Computed values

Calculations on CaF₂ (space group Fm3̄m) (+4.5% (001) biaxial strain, out-of-plane dimension fixed) with DFT (LDA) yield a computed band-gap energy of 6.51 eV. When unstrained CaF2 (Fm-3m) is measured, the band gap is 12.0 eV.
Calculations on InGa3O3N2 (space group P63mc) with DFT (r2SCAN) yield a magnetic moment per atom of 0.00 μB/atom.
With r2SCAN+rVV10, we obtain for Hf₂Zr₂B₂Cl₃ (space group P3̄m1) a magnetic moment per atom of 0.00 μB/atom.
With PET-OMAD-S (machine-learned potential), we obtain for CaCu5-type SrCu5 (space group P6/mmm) a wavenumber of the lowest-lying optical phonon at the Brillouin zone centre (negative if imaginary) of 74.77 cm^-1.
Calculations on Li₄ScSbO₆ (space group C2) with DFT (r2SCAN) yield a mass density of 4.13 g/cm^3, an energy relative to competing phases of 8 meV/atom and a cohesive energy of 4.92 eV per atom.
Calculations on Li₂LaSb₂ (space group P3̄m1) (spin-restricted) with DFT (r2SCAN) yield an incompressibility of 35 GPa.
Calculations on NiSc₂RuTe₂ (space group I4̄2d) with r2SCAN+rVV10 yield a highest hole effective mass in any crystal direction of 0.48 mₑ, a splitting between the top two valence bands at the VBM of 0.11 eV, a closest approach in energy of the next band to the lowest conduction band in the vicinity of the CBM of 0.00 eV, a smallest energy separation to the next band among states near the valence band maximum of 0.04 eV and an electron Fermi surface complexity factor of 1.9.
Calculations on hcp Zn with DFT (PBEsol) yield a wavenumber of the lowest-lying optical phonon at the Brillouin zone centre (negative if imaginary) of 82.79 cm^-1.